Simulation summary

- PbZr3 in I4/mmm, tetragonal: PET-MAD-S 1.6 (machine-learned potential) formation energy from the elements -0.24 eV atom⁻¹
- BeSc2Te4 in Fd-3m, cubic: r2SCAN+rVV10 formation energy from the elements -1.12 eV atom⁻¹
- Cd(OH)Cl in P3m1, trigonal: r2SCAN+rVV10 formation energy from the elements -1.32 eV atom⁻¹; vs experiment: Cd(OH)Cl (P63mc): formation enthalpy = -498 kJ/mol (powder, 298 K, observed value from the National Bureau of Standards thermochemical tables)
- YCoTiI7 in C2/m, monoclinic: r2SCAN+U+rVV10 formation energy from the elements -1.01 eV atom⁻¹
- PbSi5C4Ge2 in P3m1, trigonal: vdW-DF-cx (remark: doubtful: it includes the strain energy of another functional's geometry) formation energy from the elements 0.46 eV atom⁻¹
- K3WO3F3 in R3: r2SCAN+D3(BJ) formation energy from the elements -2.78 eV atom⁻¹
- MgMnSe2 in Pna2_1, orthorhombic: r2SCAN+rVV10 formation energy from the elements -1.17 eV atom⁻¹
- Ru3ZnGe2 in Cmmm, orthorhombic: r²SCAN formation energy from the elements -0.18 eV atom⁻¹
- ZnxPd1−xS (x = 0.633) in F-43m, cubic, random solid solution: r²SCAN (remark: The cell didn't keep the structure that is given, since its atoms lie 0.35 Å (rms) from their sites and it was strained by 6%, so its values are those of a distorted form) formation energy from the elements -0.60 eV atom⁻¹
- GdTixCr1−xO3 (x = 0.5) in Pnma, orthorhombic, random solid solution: r2SCAN+U formation energy from the elements -3.35 eV atom⁻¹
- BaBeAsH in P3m1, trigonal: PBEsol+D3(BJ) formation energy from the elements -0.75 eV atom⁻¹
- Cu6Sn5 in C2/c, monoclinic: r²SCAN formation energy from the elements 0.02 eV atom⁻¹; vs experiment: formation enthalpy = -77.4 kJ/mol (η', 298 K)